First-principles data

At the r²SCAN+rVV10 level, Ba2 Bi3 (Immm) shows a density of 7.76 g/cm³, an energy above competing phases of -14 meV/atom, a cohesive energy of 3.35 eV/atom and a states at Fermi level of 0.45 per eV per atom.
At the r²SCAN level, Cu1 Pd1 Ta1 (P-6m2) shows a states at the Fermi level per eV per atom of its element (Ta 5d) of 1.22, a states at the Fermi level per eV per atom of its element (Pd 4d) of 0.33 and a states at the Fermi level per eV per atom of its element (Cu 3d) of 0.11.
At the r²SCAN level, Mg4PtGa3 (Pmm2) shows a volume of 18 Å³ per atom.
According to WC, Cl4 Li2 Mg1 (Cmmm) has a bulk modulus of 25 GPa.
At the r²SCAN level, Fe9 V2 Zr1 (R-3m) shows a field gradient Vzz (Zr) of 7.99 ×10²¹ V/m², a field gradient's asymmetry (Zr) of 0.00, a quadrupole coupling size (Zr) of 34.0 MHz, a highest NQR line (Zr) of 10.2 MHz, a field gradient Vzz (V) of 1.10 ×10²¹ V/m² and a field gradient's asymmetry (V) of 0.00.
In experiments on Cu2 Mg1 S4 Si1 (Pmn21), the volume is 18.83 Å³/atom (293 K, diffraction). According to LDA, Cu2 Mg1 S4 Si1 (I-42m) has a volume of 18 Å³ per atom.
According to r²SCAN, Ag1 Cu4 Zn5 (P4/mmm) has a colour CIELAB (L*) of 88, a colour CIELAB (a*) of 16, a colour CIELAB (b*) of 29 and a colour CIELAB (C*) of 33.
According to r²SCAN, H2 Mg1 O10 P2 Sb2 (P1) has a net moment of 0.0 μB per atom.
At the HSE06+D3 level, Cu2 I6 Te1 (R-3) shows a theoretical smallest direct gap of 2.147 eV, a hole mass (harmonic mean over directions) of 0.803 m_e, a shear modulus (Hill average) of 5.20 GPa, a Young's modulus (Hill average) of 12.84 GPa, an elastic constant C11 of 29.29 GPa and an elastic constant C12 of 9.09 GPa.
In experiments on Ga2 Ge1 S6 Sn1 (Fdd2), the volume is 23.79 Å³/atom (298 K, diffraction). According to r²SCAN, Ga2 Ge1 S6 Sn1 (Fdd2) has a volume of 24 Å³ per atom.
According to r²SCAN, a neutral V_O center in zinc aluminate spinel (Fd-3m) (O-rich regime) has a defect formation energy of 6.3 eV.
According to GGA-PBEsol, an atomically thin sheet of As5 P1 (biaxial in-plane strain ε = +3%) has an energy relative to the unstrained cell of 15.99 meV/atom and a mean in-plane stress, positive in tension of 1.988 N/m.